Calculated properties

formula	space group	case	functional	remark	result	measured
NbV2Ru3	P4/mmm	-	DFT (r2SCAN)	-	Drude plasma frequency 4.33 eV; root-mean-square Fermi velocity 3.82 ×10⁵ m/s; λ × ρ_0 12.0 ×10⁻¹⁶ Ω m²; minimum plasma frequency 2.27 eV; ħω_p (max) 5.06 eV; ρ × λ (best axis) 8.97 ×10⁻¹⁶ Ω m²	-
fcc Pd(111)/rhombohedral Ge4As2Te7(0001) contact	-	-	r2SCAN+rVV10 with HSE06 band edges	this method failed a lab check: a barrier's change between two metals on one substrate	p-type SBH -0.09 eV	-
Ce3MnGaS7	P63	at 300 K	DFT (r2SCAN)	-	cutoff frequency for 50% of the phonon heat transport 34 cm-1; cutoff frequency for 90% of the phonon heat transport 78 cm-1	-
Zr2Se3Te	#12	-	DFT (r2SCAN)	doubtful: the gap is so narrow that the bands may be crossed or inverted	theoretical direct gap E_g,dir 0.219 eV	-
monoclinic Ba3P14(10-1) on top of hexagonal BaAgSb(10-12)	-	-	r2SCAN+rVV10	-	work of separation W_sep 0.510 J/m2; minimum interfacial distance 2.52 Å; interface dipole potential step ΔV -0.305 eV	-
ZnTe	P6422	at 8 GPa	TPSSh	-	theoretical bandgap 1.40 eV	ZnTe (F-43m) at ambient pressure: band gap 2.26 eV
monolayer GeS on Sb(01-12)	-	-	r2SCAN+rVV10	-	unrelaxed work of separation W_sep 0.417 J/m2; out-of-plane spacing between the 2D layer and the electrode 3.15 Å; WF of the contact 4.17 eV; vacuum level (VL) shift due to the added sheet 0.0800 eV	-
Sr2Ge3O8	#12	vacant oxygen site, Wyckoff site 8j, x = 0.09, y = 0.22, z = 0.88, optimal growth conditions for forming the defect	r2SCAN with HSE06 band edges	further charges may be stable	formation energy ΔE_f with the Fermi level at the center of the bandgap 0.58 eV	-